First-principles data

Within GAM, Ta4VW [Pmmm] is found to have a mean atomic volume of 17 Å³/atom.
Within HSE06+D3, Ni3S2 [R32] (remark: D3 may have made this false) is found to have a mean atomic volume of 13 Å³/atom. Experiment gives it a volume of 13.60 Å³/atom (diffraction).
Within DFT-r2SCAN, Ba20Ru11IrO48 [Pm] is found to have a mean atomic volume of 16 Å³/atom.
Within DFT-r2SCAN, BaIr2Al2 [P4/nmm] is found to have a mean atomic volume of 20 Å³/atom.
Within DFT-PBEsol, Ba2LaRuO6 [R-3] (+2% uniaxial deformation along [0001]) (remark: not the ground state) is found to have a mean atomic volume of 15 Å³/atom. As measured, unstrained Ba2LaRuO6 (P-1) has a volume of 15.59 Å³/atom (diffraction).
Within DFT-r2SCAN, BaRhOF4 [Pbcm] is found to have a mean atomic volume of 14 Å³/atom.
Ga4AsP3 [Amm2] was studied in r2SCAN+rVV10, where its mean atomic volume equals 21 Å³/atom.
Within DFT-r2SCAN, LaScRhSi2 [I-4m2] is found to have a mean atomic volume of 20 Å³/atom.
Within DFT-r2SCAN, SrNiBr6 [R-3m] is found to have a mean atomic volume of 30 Å³/atom.
Within optPBE-vdW, In4BN4Sb [R3m] (at 3 GPa) is found to have a mean atomic volume of 17 Å³/atom.
Within DFT-r2SCAN, MnPt6Al5 [C2/m] is found to have a mean atomic volume of 14 Å³/atom.
Ba6Sr2Pd [Fm-3m] was studied in DFT-r2SCAN, where its mean atomic volume equals 59 Å³/atom.
In2Ga3 [R-3m] was studied in DFT-r2SCAN, where its mean atomic volume equals 22 Å³/atom.
Within DFT-PBEsol, AuCu4Mg3Zn [Fmm2] is found to have a mean atomic volume of 15 Å³/atom.
Within DFT-r2SCAN, Y4SiTeS2 [P2/m] is found to have a mean atomic volume of 24 Å³/atom.
LaMn2Si2 [I4/mmm] was studied in DFT-r2SCAN, where its mean atomic volume equals 19 Å³/atom. Measurements on it find a volume of 17.96 Å³/atom (diffraction).
RbAgReBr6 [P-31c] was studied in r2SCAN+rVV10, where its mean atomic volume equals 34 Å³/atom.
BaIn2O4 [Fd-3m] was studied in DFT-r2SCAN, where its mean atomic volume equals 16 Å³/atom. Experiment gives BaIn2O4 (P21/c) a volume of 14.68 Å³/atom (diffraction).
Ta2Al [P-62m] was studied in DFT-r2SCAN, where its mean atomic volume equals 17 Å³/atom.
Within DFT-r2SCAN, CuRhSe4 [P2/m] is found to have a mean atomic volume of 21 Å³/atom.
La3Si4Sn2 [C2/m] was studied in PET-OMat-S (machine-learned potential), where its mean atomic volume equals 25 Å³/atom.
Within BEEF-vdW, zinc-blende GaN [F-43m] is found to have a mean atomic volume of 12 Å³/atom. As measured, GaN (P63mc) has a volume of 11.52 Å³/atom (diffraction).
Within DFT-r2SCAN, CaAgF5 [P-1] is found to have a mean atomic volume of 14 Å³/atom.
FeB-type YPt was studied in r2SCAN+rVV10, where its mean atomic volume equals 22 Å³/atom.